Ti2CAs (R3m) by PBEsol → elastic Debye temperature 518.7 K
Zn4Mg2Se4TeS (Cm) by PBEsol → elastic Debye temperature 251.2 K
MoNi2Ru (P4/mmm) by PBEsol → elastic Debye temperature 475.1 K
V3In (P4/mmm) by rev-vdW-DF2 → elastic Debye temperature 411.6 K
HgZn2S3 (R3m) by PBEsol → elastic Debye temperature 257.4 K
ScTa5 (C2/m) by r2SCAN → elastic Debye temperature 254.8 K
HfPtO4 (Cmmm), optimized from a Cmmm geometry by SevenNet-0+D3(BJ) (machine-learned potential) → elastic Debye temperature 377.4 K
ordered Ga0.25Al0.75As0.25Sb0.75 (Amm2) by N12 → elastic Debye temperature 294.1 K
ordered Ta1.5Nb1.5Zn (R32), 1/1 SL by SevenNet-0 (machine-learned potential) → elastic Debye temperature 225.8 K
Mg3LuAl2N3O3 (C2/m) by r2SCAN → elastic Debye temperature 786.0 K
ordered Cd0.25Zn0.75Se0.5Te0.5 (Pmm2) by r2SCAN → elastic Debye temperature 227.6 K
CuCdAlS3 (Cm) by r2SCAN → elastic Debye temperature 320.6 K
Co2Sn3Pb (Fmm2), same cell size and shape as Rh2Sn3Pb by r2SCAN → elastic Debye temperature 224.4 K
Al3PAsSb (Cm) by PET-OMat-S (machine-learned potential) → elastic Debye temperature 371.7 K
Na2AuH5 (I4mm) by PBEsol → elastic Debye temperature 248.7 K
MgNi2Al (P4/mmm) by r2SCAN → elastic Debye temperature 473.1 K
In4NP2As (Pmm2) by PET-MAD-S 1.6 (machine-learned potential) → elastic Debye temperature 290.7 K
Ga3AlN3P (P3m1) by PBEsol → elastic Debye temperature 564.5 K
NbRh (P4/mmm) by PBEsol → elastic Debye temperature 393.0 K
La3MoW2N6 (C2/m) by r2SCAN → elastic Debye temperature 491.5 K
Hg3SSe2 (Cc) by Stillinger-Weber (force field) → elastic Debye temperature 176.9 K
RhPtAg (P2/m), 1/1 SL by HSE06 → elastic Debye temperature 285.4 K
InSnSb (P3m1) by r2SCAN → elastic Debye temperature 201.8 K
SnGe8Si3 (P3m1) by HSE06 → elastic Debye temperature 392.9 K
Mg4Sc4ZnAg (Cmmm) by HSE06 → elastic Debye temperature 371.0 K
ScZnCoGa (F-43m) by PBEsol → elastic Debye temperature 313.8 K
TiIrGe (Pnma) by r2SCAN → elastic Debye temperature 362.0 K [expt.: Debye temperature = 399 K (polycrystal, calorimetric, T^3 term of low-temperature specific heat)]